DFT results

trigonal LiYTe2 (space group P3m1, No. 156) | HSE06 | mean atomic volume 31.2 Å3/atom
orthorhombic Ba2Au3Bi (space group Fmmm, No. 69) | r2SCAN | mean atomic volume 30.9 Å3/atom
rhombohedral MnCo4Ga3 (space group R-3m, No. 166) | HSE06 (remark: doubtful) | mean atomic volume 13.3 Å3/atom
Na6RhF12 (space group P-1) | r2SCAN | mean atomic volume 13.8 Å3/atom
Cs2SeCl4Br2 (space group I4/mmm), +1.5% biaxial strain in the (001) plane | r2SCAN | mean atomic volume 33.3 Å3/atom
orthorhombic SrYCuSe2S (space group Cmcm, No. 63) | r2SCAN | mean atomic volume 23.3 Å3/atom
InGa4N2As3 (space group Imm2) | PBEsol | mean atomic volume 18.3 Å3/atom
HfAu4Zn (space group C2/m) | r2SCAN | mean atomic volume 17.5 Å3/atom
SrAu2GeS2Se2 (space group C2) | PBEsol | mean atomic volume 24.7 Å3/atom
monoclinic ordered Hf0.5Ti0.5Se2 (space group C2/m, No. 12) | rVV10 | mean atomic volume 24.2 Å3/atom
tetragonal In2Ga2P3As (space group P-4m2, No. 115) | HSE06 | mean atomic volume 23.6 Å3/atom
NiAs-type scandium monotelluride (space group P6_3/mmc, No. 194), ε_biax = -2% in the (11-20) plane | OFR2 | mean atomic volume 24.5 Å3/atom
orthorhombic Al2AsSbO8 (space group Cmmm, No. 65) | MACE-MPA-0 (machine-learned potential) | mean atomic volume 9.9 Å3/atom
half-Heusler VCoSb, parallel magnetic moments | r2SCAN | mean atomic volume 16.4 Å3/atom
orthorhombic Ca3Ag9Al2 (space group Immm, No. 71) | r2SCAN | mean atomic volume 21.0 Å3/atom
trigonal magnesium fluorotitanate (space group P-31c, No. 163), [0001] axis strained uniaxially by -3% | r2SCAN | mean atomic volume 11.9 Å3/atom
rhombohedral AlBN2 (space group R3m, No. 160), [0001] axis strained uniaxially by +1.6% | PBEsol | mean atomic volume 8.3 Å3/atom
cubic Ag3Ga3W2O12 (space group Ia-3d, No. 230) | r2SCAN | mean atomic volume 12.5 Å3/atom
orthorhombic Y4CN (space group Imma, No. 74) | r2SCAN | mean atomic volume 21.9 Å3/atom
InGaSTe (space group P1) | rVV10 | mean atomic volume 28.7 Å3/atom
tetragonal TiNbWZn (space group P4mm, No. 99) | r2SCAN | mean atomic volume 16.1 Å3/atom
cubic PuRh3 (space group Pm-3m, No. 221) | r2SCAN | mean atomic volume 16.2 Å3/atom [experiment: volume 16.51 Å³/atom (diffraction)]
monoclinic Cs3LiAg2TeS2 (space group P2_1/m, No. 11) | HSE06+D3 | mean atomic volume 27.7 Å3/atom
LaYRh2In4 (space group Amm2) | r2SCAN | mean atomic volume 22.4 Å3/atom